{"compound": "hexagonal MoSi2", "system": "boron incorporated on the silicon sublattice (BSi)", "method": "HSE06 hybrid DFT", "trap level E_t − E_v (0/−1) [eV]": 0.00, "trap depth E_c − E_t (0/−1) [eV]": 0.54}
{"compound": "Sc8Al2Sn", "space_group": "C2/m, #12", "method": "r2SCAN meta-GGA", "tin 5p occupation number per atom": 3.4, "band center ε_5p − E_F of occupied Sn states [eV]": -2.63}
{"compound": "C18H36B20Cu2", "space_group": "P-1, #2", "method": "r2SCAN+rVV10", "electron band mass [m0]": 4.80}
{"compound": "Tm13In2", "space_group": "C2/m", "system": "(100) surface", "method": "r2SCAN meta-GGA", "surface energy per unit area [J/m2]": 1.2}
{"compound": "Rb2CeCu3F12", "space_group": "R-3m, #166", "method": "r2SCAN+U", "E_VBM − E_VBM(opposite spin) [eV]": 0.09, "energy separation between the spin-up and spin-down conduction band minima [eV]": 0.00}
{"compound": "ScFe2Si2", "space_group": "I4/mmm, #139", "method": "r2SCAN meta-GGA", "reflectance at 450 nm [%]": 44, "reflectance at 550 nm [%]": 48, "reflectance at 633 nm [%]": 50, "reflectance at 650 nm [%]": 50}
{"compound": "3C-SiC", "space_group": "F-43m, #216", "method": "harmonic phonons in HSE06 (as a correction to r2SCAN's)", "lowest ω_opt(Γ) from HSE06 (< 0 if imaginary) [1/cm]": 810, "highest zone-centre mode wavenumber from HSE06 neglecting LO/TO splitting [1/cm]": 810, "ω_min of primitive-cell-doubling phonons (HSE06, negative if imaginary) [1/cm]": 270, "largest imaginary phonon frequency (HSE06, given as negative, 0 if none) [1/cm]": 0, "maximum phonon frequency (HSE06) [1/cm]": 990, "mean phonon wavenumber at the HSE06 level [1/cm]": 609, "expt.": "highest zone-centre phonon 797.5 cm⁻¹ (3C (zinc blende), 292 K, FTIR reflectance)"}
{"compound": "BeSbAs", "space_group": "P4_12_12, #92", "method": "HSE06 hybrid DFT", "calculated energy band gap [eV]": 1.6}